Computed values

DFT-HSE06 gives the random-alloy phase of Ga0.35In0.65TaO4 (space group P2/c, No. 13) a calculated band gap of 5.27 eV.
PBE0 gives the complex formed by aluminum at the indium position and zinc at the indium position in bixbyite In2O3 (space group Ia-3, No. 206) (remark: the host may rearrange around Al_In–Zn_In(+1); the host may rearrange around Zn_In(+1)) a binding energy (positive if they attract) (Al_In(0) + Zn_In(+1) → Al_In–Zn_In(+1)) of 0.34 eV.
spin-polarised G0W0@r²SCAN (with PBEsol+U's spin-orbit coupling added) predicts that orthorhombic LaFeO3 (start: r²SCAN) has a band gap by G0W0 from r2SCAN with spin-orbit coupling of 2.83 eV, a splitting of the conduction edge between the spins by G0W0 from r2SCAN with spin-orbit coupling of 0.00 eV and a margin from the conduction edge up to the lowest empty d level by G0W0 from r2SCAN with spin-orbit coupling of 0.00 eV.
r²SCAN+rVV10 and r²SCAN gives triclinic As1 Se2 Te1 (space group P1, No. 1) a largest clamped film e31f of 0.16 C/m² and a largest harvesting figure of 0.3 GPa.
r²SCAN+U gives trigonal Ca1 Co1 O6 Ru1 (space group P312, No. 149) an electron density of states mass of 5.1 m_e, an effective density of conduction states at 300 K of 2.9e+20 per cm³, a distance to the next conduction band of its spin of 0.06 eV, a hole mass of 4.5 m_e, a hole density of states mass of 5.1 m_e and an effective density of valence states at 300 K of 2.9e+20 per cm³.
DFT-PBEsol gives tetragonal Al1 Bi1 Ca2 O6 (space group I4/m, No. 87) a mean electron mass of 0.37 electron masses.
r²SCAN with HSE06 band edges gives the gallium vacancy in orthorhombic Cd1 Ga1 N1 O1 (space group Pca2_1, No. 29) (in equilibrium with the host's decomposition products) a formation energy with Fermi level in mid gap of 4.02 eV.
DFT-r2SCAN gives monoclinic Al1 O3 Sc1 (space group P2_1/m, No. 11) a mean on site force constant (Sc) of 279 N/m, a mean on site force constant (Al) of 382 N/m and a mean on site force constant (O) of 253 N/m.
r²SCAN+U predicts that orthorhombic Ba1 Co1 Dy2 O5 (space group Pnma, No. 62) has a net moment without 4f moments of 0.00 μB per formula unit.
DFT-r2SCAN predicts that cubic Cl1 Ga3 Li4 O12 Si3 (space group P-43n, No. 218) (temperature: 300 K) has a frequency below which heat is carried (50%) of 51 cm-1 and a frequency below which heat is carried (90%) of 90 cm-1.
PET-MAD-S 1.6 (machine-learned potential) predicts that orthorhombic Li3 O4 Ta1 (space group Pmn2_1, No. 31) (P = 2.5 GPa) has a volume of 10.2 Å³ per atom. As measured, Li3 O4 Ta1 (C2/c) at ambient pressure has a volume of 9.43 Å³/atom (293 K, diffraction).
r²SCAN+rVV10 gives amorphous silicon aluminum hafnium oxynitride (Si0.4Al0.31Hf0.29O1.507N0.225) (remark: a learned potential made the glass; this method failed its lab check; its conductivities tend to be low) a Allen-Feldman thermal conductivity (100 K) of 0.356 W/(m K), a Allen-Feldman thermal conductivity (150 K) of 0.515 W/(m K), a Allen-Feldman thermal conductivity (200 K) of 0.635 W/(m K), a Allen-Feldman thermal conductivity (250 K) of 0.724 W/(m K), a Allen-Feldman thermal conductivity (400 K) of 0.882 W/(m K) and a Allen-Feldman thermal conductivity (500 K) of 0.936 W/(m K).
r²SCAN+D4 gives TiTeSe (space group P3m1) a density of 5.61 g/cm³, an energy above competing phases of -8 meV/atom and a states at Fermi level of 0.33 per eV per atom. When TiTeSe (CdI2 type, P-3m1) is measured, the density is 5.79 g/cm³ (X-ray diffraction).
r²SCAN + SOC predicts that monoclinic Ba1 Cl6 Rb2 Sr1 (space group P2_1/c, No. 14) has a valence spin splitting of 0.00 meV, a valence spin splitting coefficient α of 0.00 eV Å, a conduction spin splitting of 0.00 meV and a conduction spin splitting coefficient α of 0.00 eV Å.
DFT-r2SCAN predicts that trigonal Am1 Ba3 O9 Ta2 (space group P-3m1, No. 164) has a states at the Fermi level per eV per atom of its element (Ba 5d) of 0.027, a states at the Fermi level per eV per atom of its element (Am 6d) of 0.040, a states at the Fermi level per eV per atom of its element (Am 5f) of 2.65, a states at the Fermi level per eV per atom of its element (Ta 5d) of 0.11 and a states at the Fermi level per eV per atom of its element (O 2p) of 0.019.
DFT-r2SCAN predicts that orthorhombic Bi1 O8 Ru1 Sc2 (space group Cmmm, No. 65) has a mean phonon frequency (Bi) of 143 cm-1, a mean phonon frequency (Sc) of 263 cm-1, a mean phonon frequency (Ru) of 274 cm-1 and a mean phonon frequency (O) of 419 cm-1.
DFT-r2SCAN gives CaAgAs (space group P4/nmm) an energy above hull of 51 meV/atom, a cohesive energy of 3.46 eV/atom and a density of 5.63 g/cm³.
DFT-r2SCAN predicts that monoclinic F1 Mo1 Nb15 O40 (space group C2, No. 5) has a field gradient Vzz (Mo) of 6.58 ×10²¹ V/m², a field gradient's asymmetry (Mo) of 0.25, a quadrupole coupling size (Mo) of 3.50 MHz, a highest NQR line (Mo) of 1.04 MHz, a field gradient Vzz (F) of 9.28 ×10²¹ V/m² and a field gradient's asymmetry (F) of 0.30.
DFT-HSE06 gives Cu2ThTi2O7 (space group Cmcm) an energy of formation of -2.63 eV per atom.
DFT-HSE06 gives KPbCu2Br6 (space group P1) a calculated band gap of 0.10 eV.
r²SCAN+U+rVV10 gives trigonal Cl6 Tl1 V1 Y1 (space group P-31c, No. 163) an electron density of states mass of 4.4 m_e, an effective density of conduction states at 300 K of 2.3e+20 per cm³, a distance to the next conduction band of its spin of 0.02 eV, a hole density of states mass of 28 m_e, an effective density of valence states at 300 K of 3.7e+21 per cm³ and a distance to the next valence band of its spin of 0.00 eV.
DFT-r2SCAN gives hexagonal Pd6 Sb3 Y2 (space group P-62m, No. 189) a reflectance (450 nm) of 48 %, a reflectance (550 nm) of 54 %, a reflectance (633 nm) of 55 % and a reflectance (650 nm) of 56 %.
r²SCAN+U+rVV10 predicts that rhombohedral Br6 Li1 Na2 V1 (space group R3, No. 146) has a site moments (V) of 1.86 μB.
DFT-r2SCAN predicts that ZnSiO3 ilmenite has an electronic permittivity of 3.54, an ionic permittivity of 8.92, a refractive index of 1.88, a birefringence of 0.025, a reflectance below the gap of 0.094 and an electronic polarisability of 4.90 Å³ per formula unit. Measurements on ZnSiO3 (amorphous) find a refractive index of 1.65 (at 589 nm).
DFT-r2SCAN predicts that monoclinic Bi1 Na3 O4(021) (space group P2/c, No. 13) has a surface energy of 0.76 J/m².
DFT-HSE06 predicts that a hydrogen interstitial in orthorhombic N1 O3 P1 Sr2 (space group Pnma, No. 62) has a transition level above valence band (+1/-1) of 3.44 eV and a transition level below conduction band (+1/-1) of 1.81 eV.
DFT-r2SCAN predicts that monoclinic Au8 Cu2 Mg1 (space group C2/m, No. 12) has a unscreened plasma energy of free electrons of 7.25 eV, a least unscreened plasma energy over polarisations of 6.97 eV, a plasmonic quality −ε1/ε2 at 633 nm of 1.8, a sunlight absorbed by an opaque piece of 22 %, a daylight through a 10 nm film of 45 % and a width of hyperbolic range of 0.00 eV.
DFT-r2SCAN predicts that rhombohedral Ag2 Ca4 Ge1 (space group R-3m, No. 166) has a field gradient Vzz (Ag) of -1.26 ×10²¹ V/m², a field gradient's asymmetry (Ag) of 0.00, a field gradient Vzz (Ge) of 0.09 ×10²¹ V/m², a field gradient's asymmetry (Ge) of 0.00, a quadrupole coupling size (Ge) of 0.444 MHz and a highest NQR line (Ge) of 0.074 MHz.
DFT-HSE06 predicts that 3R-InAgO2 has a lattice constant a of 3.300 Å, a lattice constant c of 18.91 Å, a density of 7.115 g/cm³, a mean distance to the nearest neighbour of 2.108 Å, a shortest distance from Ag to its first shell of neighbours of 2.083 Å and a longest distance from Ag to its first shell of neighbours of 2.083 Å. Experimentally, InAgO2 (R-3m) has a = 3.277, c = 18.878 Å (diffraction).
r²SCAN + SOC predicts that tetragonal Mo2 Pd9 Zn1 (space group P4/mmm, No. 123) has an orbital moments (spins along c, Mo) of -0.034 μB.
DFT-r2SCAN predicts that TaIr on a BeTe(110) substrate has an interface energy of 1.51 J/m².
DFT-r2SCAN predicts that orthorhombic Hf4 In2 Zn1 (space group Cmmm, No. 65) has a quadrupole coupling size (In) of 98.3 MHz and a highest NQR line (In) of 15.5 MHz.